Within r²SCAN, RuNi2S4 in #74 is found to have a site-resolved magnetic moment (Ru) of 0.55 μ_B.
Within r²SCAN, Pt12RhNi3 in #123 is found to have a site-resolved magnetic moment (Rh) of 0.97 μ_B.
Within r²SCAN, FeNi2 in I41/amd is found to have a site-resolved magnetic moment (Fe) of 3.08 μ_B.
Ge2MoF8 in #2 was studied in r²SCAN+U+rVV10, where its site-resolved magnetic moment (Mo) equals 1.07 μ_B.
FeCrVTi in #99 was studied in r²SCAN, where its site-resolved magnetic moment (Ti) equals -0.68 μ_B, its site-resolved magnetic moment (V) equals -1.36 μ_B, its site-resolved magnetic moment (Cr) equals 1.71 μ_B and its site-resolved magnetic moment (Fe) equals 2.06 μ_B.
Within r²SCAN+U, CrMgP4O12 in #15 is found to have a site-resolved magnetic moment (Cr) of 3.15 μ_B.
AuMnAg2Cl8 in #2 was studied in r²SCAN+U, where its site-resolved magnetic moment (Ag) equals -0.03 μ_B and its site-resolved magnetic moment (Mn) equals 3.85 μ_B.
Within r²SCAN+U, Pu2NaCs3I9 in #12 is found to have a site-resolved magnetic moment (Pu) of 5.29 μ_B.
Within r²SCAN+rVV10, SnCe3Cs3S8 in #166 is found to have a site-resolved magnetic moment (Ce) of 0.82 μ_B.
Experimentally, Pt3Co (Pm-3m) has an ordered moment of 1.64 μB (for Co, polarized neutron diffraction). Within r²SCAN, Pt3Co in #12 is found to have a site-resolved magnetic moment (Co) of 2.24 μ_B.
Ga2Co15Ce2 in #166 was studied in r²SCAN, where its site-resolved magnetic moment (Ce) equals -0.84 μ_B and its site-resolved magnetic moment (Ga) equals -0.04 μ_B.
Within r²SCAN, EuPuN2 in R-3m is found to have a site-resolved magnetic moment (Eu) of 6.53 μ_B, a site-resolved magnetic moment (Pu) of 3.89 μ_B and a site-resolved magnetic moment (N) of -0.24 μ_B.